First-principles data

According to DFT-LDA, InBN2 (P-6m2) has a softest optical mode frequency at q = 0 (negative if unstable) of -290.6 cm^-1.
According to DFT (r2SCAN), CaSrSi (#129) has a mean atomic volume of 33.6 A^3/atom. Experimentally, CaSrSi (Pnma) has a volume of 30.63 Å³/atom (diffraction).
According to DFT (PBEsol), Ru₂GeHf (#123) has a softest optical mode frequency at q = 0 (negative if unstable) of 126.5 cm^-1, an ab-plane electron-phonon resistivity at 300 K of 19.62 μΩ cm, a c-axis ρe-ph at 300 K of 88.38 μΩ cm, an electron-phonon coupling constant λ of 0.348 and a conduction-electron mean free path at 300 K of 15.65 nm.
According to r2SCAN+U, NiBaF₄ (#15) has a total magnetic moment per atom of 0.00 μB per atom.
At the hybrid DFT (HSE06) level, BiTeI (#156) shows a calculated minimum vertical gap between the valence and conduction bands of 1.76 eV and a calculated Eg^SOC of 0.48 eV. Measurements on it find a band gap of 0.38 eV. Measurements on BiTeI (P-3m1) find a band gap of 0.38 eV.
At the DFT (PBE) level, the ordered In₀.₅Ga₀.₂₅Al₀.₂₅Sb(112̄0) surface (#160) (slab thickness = 6.8 Å) shows a surface EA of 4.47 eV.
According to r2SCAN with independent particles and HSE06's gap, where absorption reaches 1 per μm, ilmenite-type CdGeO₃ (remark: by direct transitions alone, 0.30 eV above the indirect gap) has a photon energy at which the absorption coefficient reaches 1 μm⁻¹ of 3.66 eV.
At the DFT (r2SCAN) level, Fe7Co4Si5 (P-43m) shows a heat of formation of -0.31 eV/atom.
According to HSE06+D3, Cu9Ga13S24 (P-4) has a mean atomic volume of 18.7 A^3/atom.
According to DFT (PBE), Y3GaGe2 (Cmcm) has a calculated Eg of 0.00 eV.
At the r2SCAN+rVV10 level, CuInGeS4 (Imma) shows a mass per unit volume of 4.68 g/cc, a decomposition energy (negative if stable) of 59 meV/atom and a crystal binding energy relative to isolated atoms of 3.79 eV/atom. As measured, CuInGeS4 (tetragonal) has a density of 4.02 g/cm³ (directly measured).
According to r2SCAN+rVV10, WUBaO₇ (#63) has a shear modulus of 31 GPa and an elastic modulus (E) of 82 GPa.
According to DFT (r2SCAN), NiCr₃Sr₂As₄ (#12) has a mass per unit volume of 5.67 g/cc, a decomposition energy (negative if stable) of 8 meV/atom, a crystal binding energy relative to isolated atoms of 3.71 eV/atom and a DOS at EF of 0.45 per eV per atom.
At the DFT (PBEsol) level, rhombohedral Al₄C₃ (#166) shows a softest optical mode frequency at q = 0 (negative if unstable) of 167.8 cm^-1, a directionally averaged lattice thermal conductivity κL at 300 K of 25.63 W m-1 K-1, a lattice contribution to the thermal conductivity normal to the c axis at 300 K of 26.33 W m-1 K-1, a κL along the c axis at 300 K of 24.23 W m-1 K-1 and a direction-averaged lattice contribution to the thermal conductivity at 300 K with every element isotopically pure of 25.68 W m-1 K-1.
At the DFT-LDA level, inverse perovskite InTi₃C shows a VRH Poisson's ratio of 0.252, a longitudinal wave speed cL in a polycrystal of 7.028 km s⁻¹, a transverse elastic wave velocity in the polycrystal of 4.049 km s⁻¹ and a ΘD (elastic) of 550.2 K.
At the DFT (PBE) level, ZnSO4 (I-4) shows a heat of formation of -1.41 eV/atom. Experimentally, ZnSO4 (orthorhombic, Pnma) has a formation enthalpy of -982.8 kJ/mol (298 K).
According to DFT (r2SCAN), Ca3N2 (P-3m1) has a mass per unit volume of 2.87 g/cc, a decomposition energy (negative if stable) of 87 meV/atom and a crystal binding energy relative to isolated atoms of 4.03 eV/atom. Experimentally, Ca3N2 (cubic, Ia-3) has a density of 2.54 g/cm³.
At the DFT (PBEsol) level, WVN2 (P-6m2) (remark: without LO-TO splitting) shows a highest phonon wavenumber at q = 0 (without LO–TO splitting) of 634 cm^-1.
According to HSE06@PBE, ordered LiCl₀.₇₅Br₀.₂₅ (#12) has a calculated Eg of 6.79 eV.
According to DFT (r2SCAN), Li₂Na₂Si₃O₈ (#82) has a mass per unit volume of 2.61 g/cc, a decomposition energy (negative if stable) of 101 meV/atom and a crystal binding energy relative to isolated atoms of 5.43 eV/atom.
At the DFT (PBEsol) level, alpha-GaF₃ shows a unit cell dimension a of 4.987 Å and a mass per unit volume of 4.462 g/cc. Experimentally, it has a = 5.012, c = 12.99 Å (293 K, diffraction) and a density of 4.47 g/cm³ (trigonal, heated in F2 at 630 C).
According to r2SCAN+rVV10, SnS₂ (#166) has a mean atomic volume of 23.1 A^3/atom.
At the PET-MAD-S 1.6 (machine-learned potential) level, zincblende AlP (#216) ((001)-plane biaxial strain: -4.5%) shows a mean atomic volume of 19.5 A^3/atom.
According to DFT (r2SCAN), TiTaGe2 (P4/mmm) has a softest optical mode frequency at q = 0 (negative if unstable) of 71.40 cm^-1, an ab-plane electron-phonon resistivity at 300 K of 47.51 μΩ cm, a c-axis ρe-ph at 300 K of 40.48 μΩ cm, an electron-phonon coupling constant λ of 0.638 and a conduction-electron mean free path at 300 K of 2.977 nm.